| formula | space group | system | theory | remark | result | measured |
|---|---|---|---|---|---|---|
| trigonal Si$_{3}$N$_{4}$(10$\bar{1}$0) on Bi$_{2}$TeO$_{6}$(010) | - | - | r2SCAN+rVV10 | - | interface separation energy 3.42 J/m²; shortest interatomic distance across the interface 1.63 angstrom; interface dipole 1.46 eV | - |
| K3Gd(PO4)2 | P21/m | - | r2SCAN | - | stiffness coefficient c$_{44}$ 23.9 GPa; stiffness coefficient c$_{55}$ 32.3 GPa; stiffness coefficient c$_{66}$ 24.3 GPa; stiffness coefficient c$_{15}$ 2.5 GPa; stiffness coefficient c$_{25}$ 4.2 GPa; stiffness coefficient c$_{35}$ 4.7 GPa | - |
| C16H22N2O4S | P1 | at 4 GPa | r2SCAN+D3(BJ) | - | volume per atom 7.6 Å³/atom | C16H22N2O4S (P1) at ambient pressure: volume 9.77 Å³/atom (173 K, diffraction) |
| LiNbCoAl | F$\bar{4}$3m | - | HSE06 | - | computed minimum direct energy gap 1.587 eV; optical transition energy (median) 2.857 eV | - |
| SrBiO$_{3}$(010)/Cu$_{2}$O(110) | - | - | r2SCAN+rVV10 with HSE06 band edges | - | valence band lineup (SrBiO$_{3}$ measured from Cu$_{2}$O) 0.0785 eV; conduction band lineup (SrBiO$_{3}$ measured from Cu$_{2}$O) -0.784 eV | - |
| MoAlOF$_{2}$ | P4/mmm | on the lattice of MoInOF2 | PBEsol | doubtful | net magnetic moment μ 0.07 μB per atom | - |
| ScOF | P2$_{1}$/c | p-type conduction | r2SCAN + SOC | - | Seebeck coefficient at 900 K and a carrier concentration of 1e+18 cm⁻³ 859 μV/K; Seebeck coefficient at 900 K and a carrier concentration of 1e+19 cm⁻³ 661 μV/K; Seebeck coefficient at 900 K and a carrier concentration of 1e+20 cm⁻³ 462 μV/K; Seebeck coefficient at 900 K and a carrier concentration of 1e+21 cm⁻³ 263 μV/K | - |
| Ba$_{2}$SrSnSe$_{4}$ | P2/m | - | r2SCAN+rVV10 | - | m*$_{DOS}$ (electrons) 0.86 mₑ; CB effective density of states at room temperature 2e+19 per cm³; energy difference between the first and second conduction bands 0.04 eV; hole effective mass 0.83 mₑ; DOS effective mass m*$_{DOS}$ (holes) 1.4 mₑ; valence band effective density of states N$_{v}$ at room temperature 4.4e+19 per cm³ | - |